MS-PBEl predicts that C$_7$H$_{10}$O$_5$ (P2$_1$) has an average electron effective mass of 4.01 m₀.
r²SCAN predicts that the Sc-Rh-In compound Sc$_3$Rh$_2$In (P4/mmm) has a Sc 3d PDOS at E$_F$ (states/eV/Sc atom) of 0.44, a Rh 4d PDOS at E$_F$ (states/eV/Rh atom) of 0.30, an In 5s PDOS at E$_F$ (states/eV/In atom) of 0.040 and an In 5p PDOS at E$_F$ (states/eV/In atom) of 0.37.
r2SCAN+rVV10 predicts that HgSe3 (C2) (temperature: 300) has a highest principal lattice thermal conductivity (LTC) at 300 K from an r2SCAN phonon BTE calculation of 1.06 W/m-K, an average LTC at 300 K excluding isotope scattering, from r2SCAN Boltzmann transport calculations of 0.82 W/m-K, a Γ$_{4ph}$/Γ$_{total}$ of heat-carrying phonons at 300 K (r2SCAN, BTE) of 11.3 %, a phonon mean free path at 50% cumulative lattice thermal conductivity at 300 K (BTE, r2SCAN) of 19.7 nm, a κ$_L$ along a at 300 K (BTE, r2SCAN) of 0.68 W/m-K and a lattice contribution to the thermal conductivity along b at 300 K (Boltzmann transport, r2SCAN meta-GGA) of 0.70 W/m-K.
HSEsol gives TlInTiF$_6$ (thallium indium titanium fluoride) (Cm) a calculated maximum bandgap in the neighbourhood of the Fermi energy of 3.585 eV and a calculated electronic gap between occupied and empty levels of 3.585 eV.
SevenNet-l3i5 (machine-learned potential) predicts that Y$_6$Al$_2$N (yttrium aluminum nitride) (Fm$\bar{3}$m) has a ΔH$_f$ of -0.65 eV/atom.
r2SCAN+U+rVV10 gives CoCl$_2$·2H$_2$O (C2/m) an energy above the convex hull of 2 meV per atom and a theoretical density of 2.59 g/cc. Experimentally, it has a density of 2.477 g/cm³ (monoclinic).
WC gives MoFe$_2$B$_4$ (molybdenum iron boride) (Immm) a near-Fermi-level density of states (DOS, window half-width ≈ 0.2 eV) of 0.522 states/eV per atom, a DOS spin polarization near E$_F$ of -61.26 % and a max. atomic spin moment m$_s$ of 0.703 μB.
PET-OMAD-S (machine-learned potential) predicts that Ti$_5$AlC$_2$ (titanium aluminum carbide) (P$\bar{6}$m2) has a bulk modulus B$_0$ of 127 GPa.
PET-OMat-S (machine-learned potential) predicts that a neutral Se vacancy (site 4 of 4) in Zr5S2Se8 (C2/m) (30-atom cell, from the pure elements) (remark: doubtful: it includes the strain energy of another functional's geometry) has a formation energy of 2.66 eV.
r²SCAN predicts that NaBa3SbO6 (R-3c) has a shear modulus μ of 43.7 GPa, a Young's modulus of 113 GPa, a Poisson coefficient of 0.29, a theoretical density of 5.94 g/cc, a bulk modulus B of 90.2 GPa and a universal elastic anisotropy (A$_U$) of 0.14.
HSE gives the Nb-Ru-Ni-Al compound NbRuNiAl (F$\bar{4}$3m) a calculated energy band gap of 0.00 eV.
r²SCAN gives the Mg-Ag-In compound Mg$_6$AgIn$_3$ (P2$_1$/m) a V$_{zz}$ at the Ag nucleus of 1.30 ×10²¹ V/m² and an asymmetry parameter η of the Ag EFG tensor of 0.94.
r²SCAN predicts that RaAc2PtO5 (P4/mbm) (at 600 K) has a κ$_L$,a of 1.5 W/m-K, a lattice thermal conductivity along the b axis of 1.5 W/m-K and a lattice thermal conductivity κ$_l$ in the c direction of 1.6 W/m-K.
r2SCAN with independent particles and HSE06's gap, at 589 nm predicts that AuPS$_4$ (P$\bar{1}$) has an optical birefringence at λ = 589 nm (provided ħω is below the direct bandgap) of 1.030 and a n at 589 nm (for ħω < direct E$_g$) of 2.80.
r2SCAN+rVV10 gives MgGaAlTe4 (I-4) (at 300 K) a 50% thermal conductivity accumulation frequency at 100 nm grain size of 40 1/cm and a 90% thermal conductivity accumulation frequency at 100 nm grain size of 83 1/cm.
r²SCAN predicts that Na4Al3Si3O12I (P-43n) (at 600 K) has a median mean free path (MFP) of heat-conducting phonons of 4.4 nm, a median v$_g$ (heat carriers) of 2.4 km s⁻¹ and a median relaxation time τ of the heat carriers of 1.9 ps.
r2SCAN+rVV10 predicts that NaAuI$_2$ (sodium gold iodide) (R$\bar{3}$m) has an energy above the convex hull of 126 meV per atom, a cohesive energy (E$_{coh}$) of 2.59 eV/atom, a theoretical density of 5.02 g/cc and a SOC-corrected formation energy of -0.597 eV/atom.
r2SCAN+U predicts that CrTiO$_4$ (chromium titanium oxide) (C2/m) has a valence band effective density of states N$_v$ at 300 K of 1.8e+20 per cm³, an energy separation to the next valence band of the same spin of 0.33 eV and a ΔE to VB top of opposite spin of 1.38 eV.
r2SCAN+rVV10 predicts that a (110)-oriented surface of In$_2$Se$_5$ (indium selenide) (I4/m) (terminated by a half-occupied layer of Se, with Se and In$_2$Se$_2$ beneath) has an energy of occupied surface states above the valence band maximum of 0.24 eV and a scalar surface stress ½ Tr f (positive if tensile) of 0.0 N/m.
r²SCAN predicts that Y2ScAg3 (P4/mmm) has a V$_{zz}$ at the Y nucleus of -1.37 ×10²¹ V/m², an asymmetry parameter η of the Y EFG tensor of 0.00, a V$_{zz}$ at the Sc nucleus of 0.95 ×10²¹ V/m², an asymmetry parameter η of the Sc EFG tensor of 0.00, a magnitude of the Sc quadrupole coupling constant of 5.03 MHz and a highest Sc NQR frequency of 1.08 MHz.
r2SCAN+rVV10 on a learned potential's paths gives zinc hopping between interstitial positions in Zn$_2$(TeO$_3$)Br$_2$ (Pccn) (ion charge: 2, path: the easiest that leads in all three directions) a 3D migration barrier of 0.83 eV.
r2SCAN with HSE06 band edges gives N on Si's site in Ba2Si5N8 (Pmn21) (site 2a at 0 0.95 0.69, in the growth that favours it most) (remark: further charges may be stable) a defect formation energy of the +1 charge state for E$_F$ at the valence band edge of 7.31 eV, a defect formation energy of the 0 charge state for E$_F$ at the valence band edge of 8.36 eV and a defect formation energy of the -1 charge state for E$_F$ at the valence band edge of 11.47 eV.
r2SCAN+U gives K2NiF4-type Sr$_2$MnO$_4$ a cell volume per atom of 12.8 Å^3/atom. In the lab, Sr2MnO4 (I4/mmm) shows a volume of 12.80 Å³/atom (diffraction).
r2SCAN+rVV10 gives TlAg$_3$HfTe$_4$ (thallium silver hafnium telluride) (P$\bar{4}$3m) an energy above the convex hull of 118 meV per atom, a cohesive energy (E$_{coh}$) of 3.50 eV/atom, a theoretical density of 6.53 g/cc and a SOC-corrected formation energy of -0.309 eV/atom.